Crystal & Space group & System & experiment & Method & Result \\
\hline
Co2PdGeSi2 & P4/mmm & at 12 GPa & - & r²SCAN & unit-cell parameter a 2.703 Å; cell parameter along the c axis 9.475 Å; calculated density 8.473 g/cm³; ⟨d$_{NN}$⟩ 2.406 Å; minimum first-shell distance around Pd 2.617 Å; distance from Pd to its farthest first-shell neighbor 3.121 Å \\
PtBiSb & P2$_{1}$3 & - & - & r2SCAN+rVV10 & bulk modulus B$_{0}$ 109 GPa \\
Mg$_{2}$ZrIr$_{3}$(10-10) surface & P-3m1 & - & - & r²SCAN & WF 4.10 eV \\
GaAl$_{3}$N$_{4}$ & Pmn2$_{1}$ & - & Al0.75Ga0.25N (alloy, wurtzite, P63mc): band gap 5.25 eV (film, 300 K, deep-UV photoluminescence) & HSE06 & calculated E$_{g}$^dir 4.96 eV; bandgap calculated with spin–orbit coupling (SOC) 4.96 eV \\
WHfMo2S8 & P-6m2 & - & - & rVV10 & density of electronic states g(E) within roughly 0.4 eV on either side of the Fermi level 0.121 states/eV per atom \\
BaMg$_{2}$GeSi & I4mm & - & - & r²SCAN & shear modulus G 42.6 GPa; Young's modulus of elasticity 99.8 GPa; transverse contraction ratio 0.17; calculated density 3.92 g/cm³; bulk modulus (K) 50.4 GPa; universal anisotropy factor A$_{U}$ 0.28 \\
Ag$_{2}$ZnSiTe$_{4}$ & I-42m & - & - & MACE-MPA-0 (machine-learned potential) & arithmetic mean of the Voigt and Reuss shear moduli 12.24 GPa; E$_{VRH}$ 33.23 GPa; C11 47.16 GPa; C12 32.42 GPa; C13 33.93 GPa; C33 54.57 GPa \\
PdSn$_{2}$ & Fm-3m & - & PdSn2 (I41/acd): volume 21.37 Å³/atom (diffraction) & HSE06 & cell volume per atom 22.6 Å³/atom \\